* Ca2 Mg1 Ni1 Sr1 (P4/mmm, tetragonal): r²SCAN fractional change in magnetic moment per fractional change in volume 0.49, incompressibility K 27.5 GPa
* Ba1 Ge2 Mg3 (C2/m, monoclinic): r²SCAN plasma frequency 2.37 eV, RMS Fermi velocity 4.09 ×10⁵ m/s, resistivity–mean free path product (ρλ) 38.8 ×10⁻¹⁶ Ω m², minimum plasma energy ħω_p 1.34 eV, ωp,max 2.75 eV, ρλ product along the best axis 29.5 ×10⁻¹⁶ Ω m²
* La1 Pd1 Si1 Zn2 (Imm2, orthorhombic): r²SCAN CIELAB lightness L* 77, CIE 1976 a* coordinate 1, b* 5, C* 5
* Al1 Co6 Si1 (P4/mmm, tetragonal): r²SCAN density ρ 7.74 g/cm^3, ΔE vs. competing phases 17 meV atom⁻¹, cohesive energy per atom 4.80 eV/atom, total DOS at the Fermi energy 0.40 per eV per atom
* Hf1 Mg2 O4 (C2/m, monoclinic), Hf self-interstitial (Hf_i): DD-RSH-CAM ε(3+/4+) − Ev 5.10 eV, Ec − ε(3+/4+) 2.34 eV, ε(2+/3+) − Ev 6.01 eV, Ec − ε(2+/3+) 1.43 eV
* In3 Sr1 Y2 (P4/mmm, tetragonal): r²SCAN CIELAB lightness L* 81, CIE 1976 a* coordinate 0.00, b* -1, C* 1
* Hg2 Mg1 S6 Zn3 (P3m1, trigonal), at 1 GPa: GGA-PBEsol min. optical phonon freq. at Γ (imag. as negative) 20.25 cm-1
* Al1 As1 Ca2 Ge1 (P21/m, monoclinic): r²SCAN 11 component of the elastic stiffness tensor in Voigt notation 72.6 GPa, 12 component of the elastic stiffness tensor in Voigt notation 40.9 GPa, 13 component of the elastic stiffness tensor in Voigt notation 37.8 GPa, 22 component of the elastic stiffness tensor in Voigt notation 106 GPa, 23 component of the elastic stiffness tensor in Voigt notation 19.3 GPa, 33 component of the elastic stiffness tensor in Voigt notation 91.1 GPa
* Ca2 In2 O5 (Ima2, orthorhombic): r2SCAN with spin–orbit coupling undoped conductivity σ along lattice vector a divided by scattering time τ at 900 K 0.00038 ×10¹⁸ per Ω m s, conductivity-to-relaxation-time ratio (undoped, b direction, 900 K) 0.00047 ×10¹⁸ per Ω m s, conductivity-to-relaxation-time ratio (undoped, c direction, 900 K) 0.00070 ×10¹⁸ per Ω m s
* Fe4 Ta1 W1 (F-43m, cubic): r2SCAN with spin–orbit coupling orbital moment μL of Ta for spins parallel to the a axis 0.008 Bohr magnetons, orbital moment μL of W for spins parallel to the a axis -0.073 Bohr magnetons, orbital moment μL of Fe for spins parallel to the a axis 0.060 Bohr magnetons
* Cu2HgSiTe2Se2 (C2), Hg vacancy: r2SCAN+rVV10 with HSE06 band edges (remark: further charges may be stable) number of unpaired electrons in the -1 charge state 1, number of unpaired electrons in the -2 charge state 0.00
* thallous hexafluorophosphate (R-3m, rhombohedral): HSE06 calculated Eg 7.16 eV
* LiGaTe2 (Pna21): r2SCAN+rVV10 compression modulus 31 GPa
* double perovskite barium manganese tungstate: r2SCAN+U number of electrons in occupied 2p states per O atom 5.1, mean energy of the filled oxygen 2p states measured from the valence band edge -3.08 eV
* Ag6 Ba1 Sn2 (P4/mmm, tetragonal): r²SCAN (remark: metallic, and in good metals electrons carry most of the heat) ratio of bulk modulus to shear modulus 2.63, longitudinal wave speed cL 3.42 km s⁻¹, transverse sound velocity 1.72 km s⁻¹, average elastic wave velocity vm 1.93 km s⁻¹, Debye temp. 202 K, minimum phonon thermal conductivity 0.47 W/(m K)
* Mg2 O3 Zn1 (Pmmm, orthorhombic): HSE06 calculated Eg 4.26 eV
* monoclinic dysprosium sesquioxide: r²SCAN (remark: 4f levels left out) bandgap pressure coefficient αP 13.1 meV/GPa, calculated change in band gap per unit volumetric strain -2.07 eV, calculated dE_g^dir/d ln V -1.82 eV, incompressibility K 158 GPa; vs expt.: Dy2O3 (Ia-3): bulk modulus 150.6 GPa (polycrystal, sonic resonance)
* Cu2 S3 Si1 Te1 Zn1 (Cm, monoclinic), Si monovacancy (V_Si): HSE06 ε(2-/1-) − Ev 1.16 eV, Ec − ε(2-/1-) 0.69 eV, ε(3-/2-) − Ev 1.22 eV, Ec − ε(3-/2-) 0.63 eV, ε(4-/3-) − Ev 1.72 eV, Ec − ε(4-/3-) 0.13 eV
* AgCuO2 (C2/m), N on O's site, in equilibrium with the phases into which the crystal would decompose: r2SCAN with HSE06 band edges (remark: further charges may be stable) E_form at the VBM (q = +1) 4.49 eV, E_form at the VBM (q = -1) 4.71 eV
* Ca2 Mo1 O5 (C2, monoclinic): the RPA on the rivals' mixture (on r2SCAN's orbitals) E_RPA(compound) − E_RPA(competing phases) 78 meV atom⁻¹
* Na2LiRhCl6 (R3), +0.8% uniaxial strain along [0001]: r²SCAN static dielectric constant ε0 5.5
* Ag4 Ba1 In2 Mg1 (R-3m, rhombohedral): r²SCAN number of electrons in occupied 5p states per In atom 2.9, occupied In 5p band centre relative to EF -2.30 eV
* At4 Pb1 Tl2 (Cmmm, orthorhombic): r2SCAN+rVV10 number of electrons in occupied 6s states per Tl atom 2.0, mean energy of the filled thallium 6s states measured from the valence band edge -4.70 eV, number of electrons in occupied 6p states per Tl atom 1.0, mean energy of the filled thallium 6p states measured from the valence band edge -3.57 eV, number of electrons in occupied 6s states per Pb atom 2.0, mean energy of the filled lead 6s states measured from the valence band edge -7.98 eV
* Ce3 Np1 Se8 Tl3 (R-3m, rhombohedral): HSE06 calculated minimum vertical gap between the valence and conduction bands 1.66 eV